Calculated properties

rhombohedral Lu3Te2SeH3 (R32, rhombohedral) | r²SCAN+rVV10 (remark: doubtful: it includes the strain energy of another functional's geometry) | ΔHf: -1.33 eV/atom
orthorhombic CoZnSn (Cmcm, orthorhombic) | DFT-r2SCAN | elastic constant C44: 64.3 GPa | elastic constant C55: 99.5 GPa | elastic constant C66: 72.7 GPa
In0.75Ga0.25As0.625Sb0.375/AlAs1−xSbx (x = 0.875), coherently strained to (001)-oriented GaSb | HSE06 + spin-orbit coupling | barrier height for electrons going from the first layer to the second layer: 1.194 eV | barrier height for holes going from the first layer to the second layer: 0.210 eV | theoretical energy gap of the first layer: 0.105 eV | theoretical energy gap of the second layer: 1.508 eV
BaTeO3 (P21/m), Sb on Te's site | r²SCAN with HSE06 band edges (remark: further charges may be stable) | transition level ε(0/-) measured from the VBM: 1.68 eV | transition level ε(0/-) measured down from the CBM: 2.22 eV
K-phase YSiO2N (C2/c, monoclinic), C_N defect, site 8f at 0.04 0.05 0.87, in the growth that favours it most | r²SCAN with HSE06 band edges (remark: By its imaginary polar vibration the perfect crystal would distort at 0 K, and these numbers are for the undistorted form) | formation energy (EF = Eg/2): 2.43 eV
trigonal MgCdS2 (P3m1, trigonal) | DFT-r2SCAN | electric field gradient Vzz at Mg: 0.145 ×10²¹ V/m² | electric field gradient asymmetry η at the magnesium nucleus: 0.00 | abs(CQ) for Mg: 0.696 MHz | highest NQR transition frequency for Mg: 0.209 MHz | electric field gradient Vzz at Cd: -0.029 ×10²¹ V/m² | electric field gradient asymmetry η at the cadmium nucleus: 0.00
tetragonal Zr4Fe4Si7 (I4/mmm, tetragonal) | DFT-r2SCAN | real part of the relative permittivity at 633 nm: 5.0 | ε″(633 nm): 21
SmScO3 (Pnma) | DFT-HSE06 (remark: 4f levels left out) | theoretical Eg (direct): 6.23 eV [lab value: SmScO3 (Pnma): band gap = 5.55 eV (film, ellipsometry)]